compound & symmetry & system & experimental value & theory & remark & result \\
\hline
calcium bismuth titanium oxide (CaBi$_{2}$TiO$_{6}$) & No. 146 & - & - & HSE06+BSE & - & binding energy of the lowest direct exciton 0.557 eV; energy of the lowest bright exciton 3.732 eV; refractive index at 589 nm with excitons 2.594 \\
lithium neodymium germanide (Li$_{2}$Nd$_{2}$Ge$_{3}$) & No. 63 & - & - & r2SCAN & - & states at the Fermi level per eV per atom of its element (Nd 5d) 0.31; states at the Fermi level per eV per atom of its element (Ge 4s) 0.008; states at the Fermi level per eV per atom of its element (Ge 4p) 0.15 \\
intermetallic CoPt$_{3}$ & No. 12 & - & - & r2SCAN & - & sizes of spin moments (with spin-orbit coupling, Co) 2.22 μB; sizes of spin moments (with spin-orbit coupling, Pt) 0.28 μB; net spin moment (with spin-orbit coupling) 2.92 μB per formula unit \\
BaFeMo2O8 & C2/m & - & - & r2SCAN+U & - & Curie temperature 0.43 K; mean field temperature 1.2 K; Curie Weiss temperature 1.2 K; magnon bandwidth 0.29 meV; spin wave stiffness 0.32 meV Å²; exchange stiffness 0.00 pJ/m \\
barium nickel cobalt chloride (BaNiCo$_{2}$Cl$_{8}$) & No. 147 & - & - & r2SCAN+U & - & volume 24 Å³/atom \\
intermetallic TiNb$_{4}$Tc$_{5}$ & No. 123 & - & - & r2SCAN & - & nearest neighbours (Nb–Tc) 2.71 Å; nearest neighbours (Ti–Tc) 2.72 Å \\
(NH$_{4}$)$_{2}$CuCl$_{4}$·2H$_{2}$O & No. 136 & - & density = 1.9 g/cm³ (given as specific gravity) & r2SCAN+rVV10 & - & shear modulus 12.2 GPa; Young's modulus 31.8 GPa; Poisson ratio 0.30; density 2.13 g/cm³; hydrostatic bulk modulus 26.1 GPa; universal anisotropy index 0.31 \\
intermetallic Sc$_{4}$InAl & No. 187 & - & - & r2SCAN & - & volume 22 Å³/atom \\
RhSi on top of diamond(100) & - & - & - & r2SCAN with HSE06 band edges & this method failed its lab check & electron barrier 4.59 eV; hole barrier 0.70 eV \\
β-SO$_{3}$ & - & (100)-oriented surface & - & r2SCAN & - & surface energy 0.0 J/m2 \\
Sc6Sn2As & P-62m & - & - & r2SCAN & - & mean Bader charge (Sc) 1.24 e; mean Bader charge (Sn) -2.45 e; mean Bader charge (As) -2.51 e \\
2H-MoSe$_{2}$ & - & - & smallest direct gap = 1.47 eV (single crystal, optical absorption), band gap = 1.09 eV (2H, bulk) & HSE06 & - & theoretical least direct gap 1.82 eV; theoretical band gap with spin-orbit coupling 1.38 eV \\
zinc oxide (Zn$_{3}$O$_{2}$) & No. 132 & - & - & r2SCAN & - & formation energy -0.9 eV/atom \\
C$_{7}$H$_{9}$N$_{2}$NaO$_{6}$ & No. 2 & - & - & r2SCAN+rVV10 shifted to the HSE06 gap & - & theoretical onset above band gap 0.27 eV; onset of direct absorption at 10 per μm 2.93 eV; direct absorption at 589 nm 0.00 per μm; efficiency of an ideal solar cell 0.5 μm thick by direct absorption 13.8 % \\
intermetallic Mo$_{2}$Pd$_{6}$Pt & No. 12 & - & - & r2SCAN & - & width of hyperbolic range 0.00 eV; mean interband ε2 from 800 to 2500 nm 69 \\
ZnTe & - & Hf migration by the interstitial mechanism, zinc-blende, charge +2 & - & r2SCAN & this method missed its lab check & migration barrier (in all three dimensions) 0.93 eV \\
intermetallic GdIn$_{3}$ & No. 221 & - & - & r2SCAN & - & nearest neighbours (Gd–In) 3.28 Å \\
BaPd5 & P6/mmm & Cu substituting for Pd (8-fold site), 1 in 30 & - & r2SCAN & - & substitution energy 0.1 eV \\
intermetallic TbNiIn & No. 189 & - & - & r2SCAN & - & plasma frequency 3.61 eV; rms Fermi velocity 3.12 ×10⁵ m/s; resistivity times mean free path 14.6 ×10⁻¹⁶ Ω m²; lowest plasma frequency 3.06 eV; highest plasma frequency 4.51 eV; resistivity times mean free path along best axis 9.11 ×10⁻¹⁶ Ω m² \\
silver nickel cobalt fluoride (AgNiCoF$_{6}$) & No. 15 & - & - & r2SCAN+U & - & elastic constant (C44) 14.8 GPa; elastic constant (C55) 13.8 GPa; elastic constant (C66) 22.3 GPa; elastic constant (C15) 2.4 GPa; elastic constant (C25) -8.6 GPa; elastic constant (C35) -1.7 GPa \\
scandium zinc gallium oxide (ScZn$_{3}$GaO$_{6}$) & No. 160 & - & - & r2SCAN+D3(BJ)-ATM & - & formation energy -2.3 eV/atom \\
Ni(VO)2(PO4)2 & P21/c & - & - & r2SCAN+U & - & rms displacement along one axis at 298 K (Ni) 0.071 Å; rms displacement along one axis at 298 K (V) 0.062 Å; rms displacement along one axis at 298 K (P) 0.061 Å; rms displacement along one axis at 298 K (O) 0.088 Å \\
AgNb(AsO$_{4}$)$_{2}$ & No. 164 & - & - & r2SCAN & - & field gradient Vzz (As) -14.1 ×10²¹ V/m²; field gradient's asymmetry (As) 0.00; quadrupole coupling size (As) 106 MHz; highest NQR line (As) 52.9 MHz \\
iron cobalt silicide (Fe$_{5}$Co$_{6}$Si) & No. 71 & - & - & r2SCAN & - & shear modulus 120 GPa; Young's modulus 300 GPa; Poisson ratio 0.25; density 8.09 g/cm³; hydrostatic bulk modulus 204 GPa; universal anisotropy index 0.46 \\